Al₂GaInP₄ (Pm); DFT-LDA; minimum first-shell coordination distance d_min of Ga: 2.359 Å; first-shell Ga bond distance (max.): 2.378 Å
PbRaBr₄ (R3̄m); r²SCAN; magnetic moment: 0.00 μB/atom
Tl2ReNCl4 (P4mm); r2SCAN with spin-orbit coupling; VBM spin splitting (r2SCAN): 10 meV; r2SCAN-calculated Rashba SOC parameter α of the VB edge: 0.16 eV Å; fraction of the valence-band-edge spin texture along a single axis (r2SCAN): 50 %; overall uniaxial spin fraction at the valence band maximum in r²SCAN: 50 %; spin splitting at the bottom of the conduction band with the r2SCAN meta-GGA: 3 meV
HfZnF₆ (C2/m); r2SCAN, of the electrons alone, at long wavelengths; optical index n: 1.461; birefringence: 0.004
B₂O₃ (I4̄3d); r²SCAN; static dielectric constant: 6.9 [experimental value: B2O3 (amorphous): static permittivity = 3.2 (trace sodium oxide impurity)]
AlB2-type LuB₂ (P6/mmm); GGA-PBEsol (remark: doubtful); electrical resistivity at 300 K: 9.6 μΩ·cm
MgGeAs (Cmcm); r²SCAN; crystal density: 4.19 g cm⁻³; energy above the convex hull of competing phases: 338 meV per atom; cohesive energy of the solid: 2.94 eV per atom; density of states at the Fermi energy: 0.21 per eV per atom
Zr2SeS2 (C2/m); r2SCAN, from the Fermi surface; average plasma frequency: 3.59 eV
Bi2Sb2Se3Te3 (Cm); PET-MAD-S 1.6 (machine-learned potential); atomic volume: 31.9 A^3/atom
layered CoLiO₂; PET-OMAD, quasi-harmonic to first order (on a structure that the potential relaxed and DFT didn't); orientationally averaged coefficient of linear thermal expansion α at 300 K from a machine-learned interatomic potential: 14.0 ppm/K; a-axis CTE at 300 K (MLIP): 10.2 ppm/K; linear thermal expansion coefficient along the b axis at 300 K from a machine-learned potential: 10.2 ppm/K; αc (300 K, MLIP): 21.5 ppm/K [experimental value: linear thermal expansion coefficient = 13 10⁻⁶/K (polycrystal, 95% dense, 323 to 673 K, dilatometry)]
AlSbO4 (I41md); r2SCAN, averaged at 300 K; average hole effective mass: 1.48 m0
LaOI(001) surface (P4/nmm); r2SCAN+D4; E_surf: 0.10 J/m²
Cu₂La (P6/mmm); r²SCAN; θD^el: 188.8 K
Ir2CuAl (P4/mmm); PET-OMAD-S (machine-learned potential); atomic volume: 13.0 A^3/atom
MoNbN₂ (P6₃/mmc); GGA-PBEsol; single-crystal elastic constant C33: 809.1 GPa; single-crystal elastic constant C44: 275.9 GPa; ν (Hill average): 0.217; speed of sound (longitudinal, polycrystalline): 8.851 km/s; polycrystalline shear wave velocity: 5.319 km/s; θD^el: 807.1 K
GaRu₂Ta₃ (P4/mmm); DFT-LDA (remark: doubtful: it includes the strain energy of another functional's geometry); formation enthalpy: -0.21 eV per atom
Pd₂Co₃Fe₃ (R3̄m); r²SCAN; formation enthalpy: 0.04 eV per atom
InYBa₂Se₅ (Cmc2₁); r²SCAN; calculated energy band gap: 1.64 eV [experimental value: band gap = 2.31 eV (powder, diffuse reflectance)]
CoTeSe (Pmn2₁), double counting: fixed, kelvin: 600; PBEsol+DMFT at 600 K with a fixed double counting; relative DMFT spectral weight of the magnetic ions at the poorer gap edge (taken as 0 for no gap or a gap set by a wide band): 0.0 %
CuBiO₂ (P2₁/m); GGA-PBEsol; static dielectric constant: 26.5
MgCdPb (P4mm); r²SCAN; formation enthalpy: -0.04 eV per atom
PbPt₄Rb (Cmmm); DFT-LDA; formation enthalpy: -0.10 eV per atom
BaGeO₃ (P1̄); r2SCAN+rVV10; atomic volume: 16.9 A^3/atom
LiY2TcH6 (Fm-3m); r²SCAN; calculated energy band gap: 0.00 eV